Simulation summary

Formula & Symmetry & System & Functional & Remark & Result & expt. \\
\hline
Pt$_{2}$La$_{5}$As & I4/mcm & - & r2SCAN meta-GGA & - & shear modulus μ 16.9 GPa; Young's modulus E 46.2 GPa; Poisson's ratio (μ) 0.36; theoretical density 8.54 g cm⁻³; K 56.0 GPa; A$_{U}$ 0.18 & - \\
MgBaOPo & P6$_{3}$mc & biaxially strained by +1% in the (0001) plane & HISS+SOC & - & calculated electronic band gap 2.11 eV & - \\
V$_{0.067}$Be$_{0.933}$Te & F$\bar{4}$3m & disordered solid solution & r2SCAN meta-GGA & - & average beryllium–tellurium nearest-neighbour (NN) separation 2.46 Å; average vanadium–tellurium nearest-neighbour (NN) separation 2.67 Å & - \\
Ga$_{3}$PO$_{7}$ & R3m & - & DFT (PBEsol) & - & ε$_{s}$ 9.6 & - \\
(010)-oriented IrSi surface & P2$_{1}$/c & 11.4 Å slab & HISS & - & electron work function 4.79 eV & IrSi (Pnma): work function 5.08 eV (photoemission in UHV) \\
AlNi$_{2}$MnBaAs$_{2}$ & I4/mmm & - & r2SCAN meta-GGA & - & bulk elastic modulus 73 GPa & - \\
YCaC$_{4}$ & Cmmm & uniaxial strain ε = +2% along [001] & PET-MAD-S 1.6 (machine-learned potential) & - & lowest zone-centre optic mode frequency (negative when imaginary) 98.74 cm^-1 & - \\
wurtzite CdSe & P6$_{3}$mc & Zr$_{\mathrm{Cd}}$ & r²SCAN+rVV10 with HSE06 band edges & further charges may be stable & no. of unpaired electrons for defect charge +2 0.00; no. of unpaired electrons for defect charge +1 1 & - \\
WV2S6 & C2/m & - & r²SCAN+rVV10 & - & lattice parameter a 15.13 Å; b lattice parameter 3.195 Å; cell length c 7.075 Å; theoretical density 4.962 g cm⁻³; mean nearest-neighbor separation 2.318 Å; angle β between the conventional lattice vectors a and c 110.7 ° & - \\
Ru$_{2}$SmCP & Cmcm & - & r2SCAN meta-GGA & - & volume-normalized absorption cross section of a small nanosphere in water (400–700 nm) 13 μm²/μm³; volume-normalized absorption cross section of a small nanosphere in water (700–1350 nm) 5.2 μm²/μm³ & - \\
P2$_{1}$2$_{1}$2$_{1}$ Ag$_{2}$SiO$_{3}$(001) with a Fm$\bar{3}$m Ag(110) overlayer & - & - & r²SCAN+rVV10 & this method failed a lab check: work of separation & separation work 1.77 J m-2 & - \\
AmRe3O12 & P63/m & - & r2SCAN meta-GGA & - & magnetic moment 0.00 Bohr magnetons per atom & - \\